Calculated properties

* orthorhombic Mn3O2F4 (Pmn21, No. 31): r2SCAN+U O local moment -0.08 Bohr magnetons
* La3ONSe2 (C2/m), at 600 K: r2SCAN meta-GGA median velocity of phonons carrying heat along the best-conducting direction 1.6 km s⁻¹, median relaxation time τ of the heat carriers in the direction of maximum thermal conductivity 3.4 ps
* tetragonal BaO2 (I4/mmm, No. 139): revPBE0 calculated band gap Eg 4.67 eV
* tetragonal CaYIn6 (P4/mmm, No. 123): r2SCAN meta-GGA B0 51 GPa
* orthorhombic Fe6Co5Ni (Immm, No. 71): MACE-MPA-0 (machine-learned potential) (remark: without LO-TO splitting) highest phonon wavenumber at q = 0 (without LO–TO splitting) 255 cm-1
* trigonal AgAuTa2S4 (P-3m1, No. 164): r2SCAN meta-GGA real permittivity ε′ at 633 nm 13, imaginary part of the dielectric constant at a wavelength of 633 nm 12
* tetragonal VNi5As (P4/mmm, No. 123): PET-OMat-S (machine-learned potential) lowest ω_opt(Γ) (< 0 if imaginary) 145.5 cm-1
* 4H-SiC–a-Al0.6Nb0.4O1.9 interface: r2SCAN with hybrid band edges (remark: a learned potential made the glass) hole injection barrier 3.133 eV
* Ca2Rh3CuSn4 (P-4m2): r2SCAN meta-GGA Drude plasma energy ħΩ_p 4.35 eV, square root of the mean-square Fermi velocity 5.27 ×10⁵ m/s, bulk resistivity × electron mean free path 14.3 ×10⁻¹⁶ Ω m², ħω_p,min 3.12 eV, Drude plasma energy (maximum over directions) 4.85 eV, ρλ along the most favorable axis 11.5 ×10⁻¹⁶ Ω m²
* monoclinic Ga2O3, Co_i: r2SCAN with HSE06 band edges (remark: further charges may be stable) zero-phonon energy for electron capture at a centre of charge +3 2.58 eV, classical ΔEb for nonradiative electron capture at charge +3 0.84 eV, PL peak position for radiative electron capture by the +3 charge state 1.71 eV
* tetragonal Cs2Rb4O (I4/mmm, No. 139): r2SCAN meta-GGA (remark: the magnetic order is undecided) maximum local magnetic moment 0.02 Bohr magnetons, spontaneous magnetization 0.01 T, magnitude of the spin polarization at the Fermi level 3 %
* tetragonal Ba2Nb5O9 (P4/mmm, No. 123), +3% biaxial strain in the (001) plane: r2SCAN meta-GGA average volume per atom 13.9 Å^3/atom [lab value: unstrained Ba2Nb5O9 (P4/mmm): volume = 13.29 Å³/atom (diffraction)]